Simulation summary

Compound & Symmetry & System & measured & Theory & Remark & Result \\
\hline
V2Mn & Cmcm & - & - & r2SCAN & - & absorption of a small sphere in water (400 to 700 nm) 9.2 μm²/μm³; absorption of a small sphere in water (700 to 1350 nm) 3.6 μm²/μm³ \\
cubic indium oxide & - & oxygen–indium divacancy (v_O–v_In) & - & r2SCAN & the host may rearrange around v_In–v_O(+3); the host may rearrange around v_In–v_O(+2) & transition level above valence band (+3/+2) -0.31 eV \\
K2S2O5 & No. 11 & - & - & r2SCAN & - & elastic constant (C46) 0.4 GPa \\
PbPt(PO4)2 & No. 12 & - & - & HSE06 & - & theoretical band gap 3.28 eV \\
Ca2Pt2InSn3 & No. 8 & - & - & r2SCAN & - & electrons per atom (filled shells, Sn 5s) 1.5; band centre from the Fermi level (filled shells, Sn 5s) -7.75 eV; electrons per atom (filled shells, Sn 5p) 3.0; band centre from the Fermi level (filled shells, Sn 5p) -3.36 eV \\
AgF2 & Immm & - & - & r²SCAN+rVV10 & - & electron mass (along a) 1.2 m_e; electron mass (along b) 17 m_e; electron mass (along c) 28 m_e \\
C6H14N2 & No. 14 & - & - & HSE06+D3 & - & shortest distance from C to its first shell of neighbours 1.090 Å; longest distance from C to its first shell of neighbours 1.106 Å \\
Cu2CdGeTe4 & No. 82 & - & Cu2CdGeTe4 (tetragonal, I-42m): density = 6.05 g/cm³ & r²SCAN+rVV10 & - & density 6.04 g/cm³; energy above competing phases 28 meV/atom; cohesive energy 3.14 eV/atom; states at Fermi level 0.03 per eV per atom \\
Y3Cu4Zn2 & No. 38 & - & - & r2SCAN & - & interband ε2 (0.5 eV) 91; interband ε2 (0.75 eV) 62; interband ε2 (1 eV) 31; interband ε2 (1.25 eV) 17; interband ε2 (1.5 eV) 15; interband ε2 (2 eV) 12 \\
ZnTa2O6 (zinc tantalate) & No. 150 & T = 600 K & - & r2SCAN & - & cubic forces at classical thermal displacements percent of harmonic 21; four phonon percent of heat carrying phonons scattering 11; tunnelling percent of conductivity 36 \\
amorphous Hf-doped Ta2O5 (5 cation % Hf) & - & - & - & r²SCAN+rVV10 & a learned potential made the glass & mean Born charge (Hf) 5.37 e; mean Born charge (O) -2.51 e; mean Born charge (Ta) 6.25 e \\
DyTaN2 & No. 194 & - & - & r2SCAN & 4f moments left out & net magnetic moment 0.00 μB/atom \\
KCuRu2O8 & No. 148 & - & - & HSE06 & - & theoretical least direct gap 0.42 eV \\
Ba2NiTeO6 & No. 225 & - & Ba2NiTeO6 (R-3m): highest zone-centre phonon = 750.7 cm⁻¹ (powder, Raman at ambient conditions) & r²SCAN+U & - & strongest infrared line 599 cm⁻¹; strength of the strongest infrared line 2795 km/mol per formula unit; strength per volume of all the infrared lines 53.05 km/mol per Å³; share of the strongest infrared line in the strength of all 39 %; highest vibration at Γ, without the longitudinal shift 705 cm⁻¹ \\
ordered Sn0.2Ge0.8Te (001) surface & No. 71 & a half layer of SnTe termination above Ge & - & r²SCAN+rVV10 & - & tensile surface stress averaged over directions 0.1 N/m \\
Ca4SiBr4 & No. 12 & - & - & r²SCAN+rVV10 & - & volume 30.1 Å³/atom \\
α-lead(II) oxide & - & sulfur-on-oxygen substitution & - & r²SCAN+rVV10 with HSE06 band edges & further charges may be stable & transition level above valence band (+2/0) 0.21 eV; transition level below conduction band (+2/0) 1.68 eV \\
PdPt8 & No. 139 & - & - & HSE06 & - & theoretical band gap 0.00 eV \\
HfPdAu2 & No. 59 & - & - & r2SCAN & - & states at the Fermi level per eV per atom of its element (Hf 5d) 0.66; states at the Fermi level per eV per atom of its element (Pd 4d) 0.13; states at the Fermi level per eV per atom of its element (Au 5d) 0.11 \\
LiAgGaF5 & No. 15 & - & - & r2SCAN & - & mean electron effective mass 0.58 m_e \\
La3Sb2Se & No. 164 & - & - & r²SCAN+rVV10 & - & shear modulus 35.2 GPa; Young's modulus 88.9 GPa; Poisson ratio 0.26; density 6.29 g/cm³; hydrostatic bulk modulus 62.2 GPa; universal anisotropy index 1.7 \\
HgSnF6 & No. 148 & - & - & r2SCAN & - & electron mass (in the ab plane) 0.57 m_e; electron mass (along c) 0.49 m_e \\
Ba2Au3Al5 & Ibam & - & - & r2SCAN & - & width of hyperbolic range 0.00 eV; mean interband ε2 from 800 to 2500 nm 35 \\
CaZn2F6 & P-31m & - & - & r2SCAN & - & mean phonon frequency (Ca) 224 cm-1; mean phonon frequency (Zn) 192 cm-1; mean phonon frequency (F) 277 cm-1 \\